Formula	Space group	Method	Remark	ΔE<sub>f</sub> [eV atom⁻¹]	lab value
1T'-MoTe<sub>2</sub>	-	PET-OMAD-S (machine-learned potential)	doubtful: it includes the strain energy of another functional's geometry	-0.23	formation enthalpy = -84 kJ/mol (powder, 298.15 K, quoted from O'Hare and Hope)
Cl6 F1 Ge2 Sc1	P-6m2	rev-vdW-DF2	-	-1.51	-
delafossite CuCoO2	R-3m	DFT (PBE)	-	-0.87	-
Hg1 O6 Sb2	P-31m	r2SCAN+rVV10	-	-1.34	-
Fe1 O7 Sn1 Y2	C2/m	r2SCAN+U	-	-2.75	-
Cs1 F4 Tl1	P4/mmm	DFT (PBE)	-	-2.15	-
K2NaLi(SO4)2	P3	DFT (r2SCAN)	-	-2.00	-
MgHf3OsRh3	P4/nmm	DFT (PBE)	-	-0.79	-
Pt5 Sn1	P-62m	DFT (r2SCAN)	-	-0.20	-
Au1 Pt3	R-3m	r2SCAN+rVV10	-	0.03	-
Cs3 H1 Pt1	Pm-3m	r2SCAN+rVV10	-	-0.09	-
ordered CsI<sub>0.5</sub>Br<sub>0.5</sub>	P4/mmm	hybrid DFT (HSE06)	-	-1.78	-
Br1 Ca2 O4 P1	Pbcm	DFT (r2SCAN)	-	-3.02	-
NiMn2O4	Fd-3m	DFT (r2SCAN)	-	-1.74	-
CaCo2Sb2	I4/mmm	DFT (r2SCAN)	-	-0.30	-
Ce3 In1	Pm-3m	DFT (PBE)	-	-0.20	-